Computed values

- TaV$_3$Mo$_8$ intermetallic [Cmmm]: r2SCAN imaginary part of the interband dielectric function at 3 eV 23, imaginary part of the interband dielectric function at 5 eV 17
- strontium copper zinc phosphide Sr$_2$CuZn$_2$P$_3$ [P6$_3$/mmc], holes: r²SCAN with spin–orbit coupling (remark: The undoped crystal's own electrons and holes change the coefficient by 10 μV/K or more up to 10¹⁹ per cm³ at 600 K and up to 10²⁰ at 900 K, and the second set's often at heavier doping and lower temperature too. Those values hang on the gap, and on giving electrons and holes the same relaxation time. r2SCAN usually makes a gap too narrow. HSE06 gives these bands a gap of 0.81 eV) S (900 K, doping 1e+19 cm⁻³) 108 μV K⁻¹, S (900 K, doping 1e+20 cm⁻³) 195 μV K⁻¹, S (900 K, doping 1e+21 cm⁻³) 42 μV K⁻¹
- BaB$_4$O$_6$F$_2$ [Cc]: HSE06 calculated band gap 6.97 eV
- InPS$_4$ [I$\bar{4}$], neutral sulfur vacancy, S-rich: r2SCAN unrelaxed formation energy E$_f$ 2.12 eV, net moment change 0.0 Bohr magnetons
- Ni2In-type dimagnesium silicide: LDA volume per atom 19.3 A^3/atom [measured: Mg2Si (Fm-3m): volume = 21.34 Å³/atom (diffraction)]
- ordered MgSe$_{0.75}$S$_{0.25}$ [Pmn2$_1$], aluminum substituting for magnesium, site 2a at 0 0.83 0.48, in the growth that favours it most: r²SCAN+rVV10 with HSE06 band edges (remark: further charges may be stable) defect formation energy at the valence band maximum (q = +1) -2.35 eV, defect formation energy at the valence band maximum (q = -1) 5.20 eV
- Sc4AuC2As [P-6m2]: r2SCAN nearest-neighbour bond length d(Sc–C) 2.28 angstrom, nearest-neighbour bond length d(Sc–As) 2.76 angstrom, nearest-neighbour bond length d(Sc–Au) 2.92 angstrom
- magnesium gallium selenide [R$\bar{3}$m], on the lattice of MgAl2Se4: vdW-DF3-opt2 lowest zone-center optical phonon frequency (negative if imaginary) 34.35 cm-1